Simulation summary

compound, space group, system, method, remark, result, measured
TiTaAg2, P-6m2, -, PET-OMAD-S (machine-learned potential), -, minimum optical phonon frequency ω_min at the Γ point (imaginary modes negative) 57.48 1/cm, -
Ca1 Ni2 P1 Si1, "I4mm, No. 107", -, r2SCAN, -, E_f -0.81 eV/atom, -
NiPo2Cl, R-3m, -, r2SCAN, -, E_f -0.37 eV/atom, -
Np1 Si2 Th2, "P4/mbm, No. 127", -, r2SCAN, -, density 9.95 g/cm³; decomposition energy (negative if stable) -21 meV/atom; E_coh 5.76 eV/atom; density of states at the Fermi level 0.80 per eV per atom, -
Al2 Li1 O6 Sb1, "Pmn21, No. 31", -, r2SCAN, -, density 4.79 g/cm³; decomposition energy (negative if stable) 56 meV/atom; E_coh 5.37 eV/atom, -
Fe1 O4 Sr1, "I41/a, No. 88", -, r²SCAN+U+rVV10, -, V/N 13.5 Å³/atom, -
Ge1 Mg4 Sn1, "P4/mmm, No. 123", -, SCAN, doubtful: so small a gap may close between the k-points, calculated band-gap energy 0.08 eV, -
rutile RuO2, -, "uniaxially strained by +1% along [001], zero transverse strain", LDA, -, calculated band-gap energy 0.00 eV, "unstrained RuO2 (P42/mnm): band gap 0 eV (a metal, no gap)"
O4 Os1 Rb2, "Cmc21, No. 36", -, r2SCAN, -, density 5.59 g/cm³; decomposition energy (negative if stable) -56 meV/atom; E_coh 4.56 eV/atom, -
LaGa4, I4/mmm, -, anisotropic Eliashberg theory in PBEsol, -, anisotropic Eliashberg Tc 0.6 K, -
Ir3 Sn7, "Im-3m, No. 229", -, PBEsol, -, "direction-averaged CLTE (PBEsol, full QHA, T = 300 K) 11.3 ppm/K; fraction of the positive thermal expansion canceled by negative-Grüneisen modes at 300 K (PBEsol) 0.0 %; mean linear CTE mismatch vs 8 × 10⁻⁶/K (300–1000 K, PBEsol) 3.2 ppm/K", -
Al1 Cu1 S2, "P-4m2, No. 115", -, r2SCAN, -, modulus of elasticity in shear 38 GPa; Young's modulus (Y) 99 GPa, -